According to HSE, triclinic Ti₄SnO₁₀ [P1̄, triclinic] has a high-frequency dielectric constant ε∞ of 5.42, an optical refractive index of 2.33, a refractive index anisotropy (Δn) of 0.208, a reflectivity below the band gap of 0.159 and an electronic polarisability of 23.0 Å³ per formula unit.
According to r²SCAN, Sc4Ag2In5 [P2/m] has a free-carrier plasma frequency of 3.31 eV, a Fermi-surface rms average of vF of 3.66 ×10⁵ m/s, a ρλ of 18.0 ×10⁻¹⁶ Ω m², a minimum plasma energy ħω_p of 2.43 eV, a largest principal value of ωp of 4.35 eV and a ρ0λ along the best axis of 11.9 ×10⁻¹⁶ Ω m².
According to r²SCAN+SOC, tetragonal TaTiSi [P4/mbm, tetragonal] (1/1 SL) has an E_f of -0.7 eV per atom.
According to TASK, tetragonal Ba₄SiGe₃N₈ [P4̄, tetragonal] has a calculated minimum vertical band gap of 3.795 eV.
According to r²SCAN+rVV10, amorphous Si₀.₆₁Y₀.₃₉O₁.₁₂N₀.₄₆ (remark: a learned potential made the glass; this method failed its lab check; its conductivities tend to be low) has a kAF (T = 600 K) of 0.952 W m-1 K-1.
At the r²SCAN+U level, monoclinic TlCoTc₂O₈ [C2/m, monoclinic] shows a saturation magnetisation μ_0M_s of 0.11 T and a spin polarization ratio at the Fermi level of -100 %.
According to PET-OMat-S (machine-learned potential), WPO4F [C2/c] (remark: without LO-TO splitting) has a highest-frequency Γ mode without LO–TO splitting of 1123 1/cm.
At the r²SCAN level, orthorhombic In₄P₃Sb [Amm2, orthorhombic] shows a longest center-to-vertex distance in the In coordination polyhedron of 2.759 Å.
At the r²SCAN level, orthorhombic Sr₃PbS [Cmcm, orthorhombic] (remark: the magnetic order is undecided) shows a site magnetic moment (max.) of 0.04 μ_B, a saturation magnetisation μ_0M_s of 0.03 T and an unsigned degree of spin polarisation at EF of 69 %.
According to r²SCAN with HSE06 band edges, the point defect P_N in AlN (at the allowed chemical potentials that minimize its formation energy) has a defect formation energy ΔHD,q (q = +4, EF = EV) of 0.70 eV, a defect formation energy ΔHD,q (q = +3, EF = EV) of 0.66 eV, a defect formation energy ΔHD,q (q = +2, EF = EV) of 1.10 eV, a defect formation energy ΔHD,q (q = +1, EF = EV) of 1.60 eV, a defect formation energy ΔHD,q (q = 0, EF = EV) of 2.77 eV and a defect formation energy ΔHD,q (q = -1, EF = EV) of 8.61 eV.
According to HSE, Mg on Ga's site in Cu2Ga2Te3S [C2] has an acceptor ionization energy (0/−1) of 0.04 eV and a (0/−1) thermodynamic transition level below the conduction band edge of 1.44 eV.
According to r²SCAN+U, monoclinic MoO₂F [Cm, monoclinic] has a largest local spin moment inside an integration sphere of 0.78 μ_B.
At the HSE06+SOC level, electrons in monoclinic Pd(SO₄)₂ [C2/m, monoclinic] shows a S at carrier concentration 1e+18 cm⁻³ and T = 300 K of -640 uV/K, a S at carrier concentration 1e+19 cm⁻³ and T = 300 K of -443 uV/K, a S at carrier concentration 1e+20 cm⁻³ and T = 300 K of -251 uV/K and a S at carrier concentration 1e+21 cm⁻³ and T = 300 K of -97 uV/K.
At the r²SCAN level, HfCo4Ni [F-43m] shows an E_f of -0.1 eV per atom.
According to r²SCAN, AuCu3-type TmPt₃ has a lattice parameter a of 4.058 Å. As measured, TmPt3 (Pm-3m) has a = 4.04 Å (X-ray powder diffraction).
According to r²SCAN, the point defect N_P⁰ (4-fold site) in trigonal In₂BNP₂ [P3m1, trigonal] (24-atom supercell) has an electronic density of states near the Fermi level (within about 0.4 eV) of 0.065 states/eV per atom.
According to r²SCAN, La3Pt2Sn7 [Cmmm] has a free-carrier plasma frequency of 3.31 eV, a Fermi-surface rms average of vF of 5.93 ×10⁵ m/s, a ρλ of 28.5 ×10⁻¹⁶ Ω m², a minimum plasma energy ħω_p of 2.23 eV, a largest principal value of ωp of 4.03 eV and a ρ0λ along the best axis of 19.4 ×10⁻¹⁶ Ω m².
At the r²SCAN shifted to the HSE06 gap level, triclinic RuP₂O₇ [P1̄, triclinic] shows a principal refractive index at 589 nm (40° from b) of 1.93, a n (λ = 589 nm, E at 21° to c) of 2.05 and a RI at 589 nm (vibration direction 28° from a) of 2.14.
According to r²SCAN+rVV10 with HSE06 band edges, Bi on Ba's site in Ba2BiInS5 [Cmc21] (site 4a at 0 0.11 0) has a no. of unpaired electrons for defect charge +1 of 0.00 and a no. of unpaired electrons for defect charge 0 of 1.
At the r²SCAN+rVV10 level, orthorhombic La₄AsP₃ [Cmmm, orthorhombic] shows a B/G of 1.61, a longitudinal sound velocity of 5.12 km/s, a S-wave velocity VS of 2.98 km/s, an average sound speed v_avg of 3.31 km/s, a θD of 324 K and a minimum lattice thermal conductivity of 0.67 W m-1 K-1.
According to r²SCAN with HSE06 band edges, the point defect Oᵢ in orthorhombic La₂(SeO₃)₃ [Pnma, orthorhombic] (at the allowed chemical potentials that minimize its formation energy) (remark: further charges may be stable) has a defect formation energy ΔHD,q (q = 0, EF = EV) of 0.99 eV and a defect formation energy ΔHD,q (q = -2, EF = EV) of 6.46 eV.
At the HSE level, the point defect Br_O in rutile TiO₂ [P4₂/mnm, tetragonal] (with 12.5% bromine) shows a calculated electronic gap between occupied and empty levels of 1.009 eV, a total spin moment ms of the cell of 1 μ_B and a maximum local spin moment of 0.332 μ_B.
At the r²SCAN+rVV10 level, cubic ZnTe(110) covered by pyrochlore Bi₂Ir₂O₇(110) (remark: this method failed a lab check: work of separation) shows a work of separation per unit area of 0.67 J/m².
At the AM05 level, MgCdO2 [R3m] (at 4 GPa) (remark: doubtful) shows an ε(0) of 8.